- Ca2MgSi2O7 (åkermanite, P-421m, 24 atoms per cell): cell volume V (measured) 307 Å³
- MgPr (CsCl type, Pm-3m, 2 atoms per cell): cell volume V (measured) 59.23 Å³
- C5H2O3N2F2 (P21/c, 56 atoms per cell, 295 K, diffraction): cell volume V (measured) 642.7 Å³
- K6Na2MnH24W6O36 (R-3m, hexagonal axes, Z = 3, diffraction): cell volume V (measured) 2693 Å³
- Bi2Te3 (R-3m, hexagonal axes, Z = 3, 293 K, maximum-melting composition, slightly Bi-rich): cell volume V (measured) 507.3 Å³
- NaNbO3 (Pbcm, Z = 8, diffraction): cell volume V (measured) 475.4 Å³
- Ca2YAsW2O12 (I41/a, 72 atoms per cell, 293 K, diffraction): cell volume V (measured) 893.4 Å³
- Pr2O3 (bixbyite type, Ia-3, 80 atoms per cell): cell volume V (measured) 1381 Å³
- ErFe2B2 (I4/mmm, 10 atoms per cell, diffraction): cell volume V (measured) 116 Å³
- Yb2Mn2O7 (Fd-3m, 88 atoms per cell, 295 K, neutron powder diffraction): cell volume V (measured) 952.2 Å³
- Fe2SiO4 (Pnma, 28 atoms per cell, diffraction): cell volume V (measured) 308.2 Å³
- Ge3PbO7 (Pbca, Z = 8, diffraction): cell volume V (measured) 1193 Å³
- Y2Fe14B (tetragonal, P42/mnm, Z = 4, single crystal): cell volume V (measured) 910.9 Å³
- CuInSe2 (chalcopyrite, I-42d, 16 atoms per cell, 298 K): cell volume V (measured) 387.2 Å³
- LiTaO3 (trigonal, R-3c, hexagonal axes, 30 atoms per cell): cell volume V (measured) 324.8 Å³
- La2Ir3Sb4 (orthorhombic Pr2Ir3Sb4 type, Pnma, 36 atoms per cell, 300 K, Pnma setting, X-ray diffraction): cell volume V (measured) 818 Å³
- GdCoSi (P4/nmm, 6 atoms per cell, powder X-ray diffraction): cell volume V (measured) 106.6 Å³
- CdKP3O9 (benitoite type, P-6c2, Z = 2): cell volume V (measured) 404 Å³
- TlPPbS4 (Pnma, 28 atoms per cell, 293 K, diffraction): cell volume V (measured) 701.4 Å³
- MnAs (NiAs type (B8), P63/mmc, 4 atoms per cell): cell volume V (measured) 68.43 Å³
- TiNi3 (P63/mmc, Z = 4, diffraction): cell volume V (measured) 186.8 Å³
- PrFeO3 (Pnma, 20 atoms per cell, powder XRD): cell volume V (measured) 238 Å³
- PuTe (Fm-3m, Z = 4, diffraction): cell volume V (measured) 232.7 Å³
- InCuTe2 (I-42d, Z = 4, diffraction): cell volume V (measured) 469.3 Å³